First-principles data

With HSE06, we obtain for RbTl$_2$In$_3$Br$_6$ (C2/m) a calculated E$_g$^dir of 2.54 eV, a calculated E$_{gap}$ with SO coupling of 2.40 eV and a calculated lowest direct energy gap with spin–orbit effects of 2.43 eV.
Calculations on BaPuO$_4$ (Pbcm) with r²SCAN+U yield a calculated E$_g$^dir of 1.21 eV and a calculated E$_{gap}$ with SO coupling of 0.99 eV.
Calculations on Li$_4$P$_2$S$_6$ (P$\bar{3}$m1) with r2SCAN yield a calculated E$_g$^dir of 3.09 eV. When Li4P2S6 (trigonal P321) is measured, the band gap is 3.74 eV (powder, diffuse reflectance spectroscopy).
With HSE06, we obtain for CaMoN$_3$ (C2/m) a calculated E$_g$^dir of 1.76 eV and a calculated E$_{gap}$ with SO coupling of 1.75 eV.
With HSE06, we obtain for ZnSnP$_2$O$_7$ (P$\bar{1}$) a calculated E$_g$^dir of 4.34 eV, a calculated E$_{gap}$ with SO coupling of 4.25 eV and a calculated lowest direct energy gap with spin–orbit effects of 4.32 eV.
Calculations on EuCuScS$_3$ (P2$_1$/m) with HSE06 yield a calculated E$_g$^dir of 1.05 eV. In experiments on EuCuScS3 (Cmcm), the band gap is 1.63 eV (powder, diffuse reflectance).
Calculations on Li$_2$MnSiSe$_4$ (Pmn2$_1$) with r2SCAN yield a calculated E$_g$^dir of 2.52 eV.
With HSE06, we obtain for Mg2HgZn2Se5 (I-4m2) a calculated E$_g$^dir of 1.92 eV, a calculated E$_{gap}$ with SO coupling of 1.81 eV and a calculated lowest direct energy gap with spin–orbit effects of 1.81 eV.
Calculations on Cr2F5 (C2/c) with HSE06 yield a calculated E$_g$^dir of 2.63 eV.
Calculations on NaGaTi$_2$O$_6$ (Cmcm) with HSE06 yield a calculated E$_g$^dir of 4.97 eV.
With HSE06, we obtain for LiHo$_3$Ge$_2$O$_8$F$_2$ (C2/c) (remark: 4f levels left out) a calculated E$_g$^dir of 6.19 eV and a calculated E$_{gap}$ with SO coupling of 6.18 eV.
Calculations on Al$_2$Si$_2$O$_7$ (C2/c) with HSE06 yield a calculated E$_g$^dir of 7.17 eV, a mass density of 3.18 g/cm^3 and an energy above the convex hull of competing phases of 19 meV per atom. Measurements on Al2Si2O7 (metakaolinite) find a density of 2.6 g/cm³ (298 K).
With HSE06, we obtain for Ba2AuP (I41/amd) a calculated E$_g$^dir of 1.24 eV.
With HSE06, we obtain for Ba2BiNbO6 (R-3) a calculated E$_g$^dir of 3.18 eV, a calculated E$_{gap}$ with SO coupling of 2.74 eV and a calculated lowest direct energy gap with spin–orbit effects of 2.77 eV. When Ba2BiNbO6 (double perovskite, R-3) is measured, the smallest direct gap is 3.24 eV (film, UV-vis transmission and reflection) and the band gap is 2.8 eV (film, 300 K, UV-vis-NIR absorption).
Calculations on SrCuPuO5 (C2/c) with r²SCAN+U yield a calculated E$_g$^dir of 0.63 eV and a calculated E$_{gap}$ with SO coupling of 0.52 eV.
Calculations on Zn$_3$B$_7$O$_{13}$F (R3c) with HSE06 yield a calculated E$_g$^dir of 6.37 eV and a calculated E$_{gap}$ with SO coupling of 6.37 eV.
With HSE06, we obtain for CsPd(SO4)2 (C2/m) a calculated E$_g$^dir of 2.22 eV.
Calculations on CsEr6CI12 (R-3) with HSE06 (remark: 4f levels left out) yield a calculated E$_g$^dir of 1.00 eV.
Calculations on SrCd2Sb2 (P-3m1) with r²SCAN+rVV10 yield a calculated E$_g$^dir of 0.43 eV and a calculated E$_{gap}$ with SO coupling of 0.16 eV.
Calculations on Sr$_2$CeIrO$_6$ (P2$_1$/c) with HSE06 yield a calculated E$_g$^dir of 1.33 eV. In the lab, it shows a band gap of 0.3 eV (activation fit to high-temperature resistivity).
With HSE06, we obtain for CdGaSbSe (R3m) a calculated E$_g$^dir of 0.97 eV, a calculated E$_{gap}$ with SO coupling of 0.74 eV and a calculated lowest direct energy gap with spin–orbit effects of 0.74 eV.
Calculations on GeS$_2$ (P4$_2$/nmc) with HSE06 yield a calculated E$_g$^dir of 2.44 eV and a calculated E$_{gap}$ with SO coupling of 2.26 eV. In experiments on GeS2 (amorphous), the optical gap is 3.07 eV (298 K, Tauc gap).
Calculations on Fr$_3$LaF$_6$ (C2/m) with HSE06 yield a calculated E$_g$^dir of 7.06 eV, a calculated E$_{gap}$ with SO coupling of 6.74 eV and a calculated lowest direct energy gap with spin–orbit effects of 6.74 eV.
Calculations on Ca$_5$(BO$_3$)$_3$F (Cm) with HSE06 yield a calculated E$_g$^dir of 6.04 eV.
Calculations on K$_3$Ag$_3$Sb$_2$ (R$\bar{3}$m) with HSE06 yield a calculated E$_g$^dir of 1.66 eV, a calculated E$_{gap}$ with SO coupling of 1.51 eV and a calculated lowest direct energy gap with spin–orbit effects of 1.51 eV.
With r²SCAN+U+rVV10, we obtain for FeNbO$_2$F$_4$ (P2$_1$) a calculated E$_g$^dir of 3.17 eV.
Calculations on batisite (Na$_2$BaTi$_2$Si$_4$O$_{14}$) (Ima2) with HSE06 yield a calculated E$_g$^dir of 5.35 eV and a calculated E$_{gap}$ with SO coupling of 5.33 eV.
Calculations on Cd$_5$Al$_2$Te$_8$ (I$\bar{4}$m2) with HSE06 yield a calculated E$_g$^dir of 1.97 eV and a calculated E$_{gap}$ with SO coupling of 1.69 eV.
Calculations on Sr$_2$ScMoO$_6$ (P$\bar{1}$) with HSE06 yield a calculated E$_g$^dir of 1.32 eV.
With HSE06, we obtain for CuSeO$_4$·H$_2$O (P$\bar{1}$) a calculated E$_g$^dir of 4.33 eV.
Calculations on AuPaCl$_6$ (P$\bar{1}$) with HSE06 yield a calculated E$_g$^dir of 3.24 eV, a calculated E$_{gap}$ with SO coupling of 2.97 eV and a calculated lowest direct energy gap with spin–orbit effects of 2.97 eV.
With HSE06, we obtain for RbHg$_5$Br$_{11}$ (C2/m) a calculated E$_g$^dir of 3.36 eV, a calculated E$_{gap}$ with SO coupling of 3.10 eV and a calculated lowest direct energy gap with spin–orbit effects of 3.29 eV.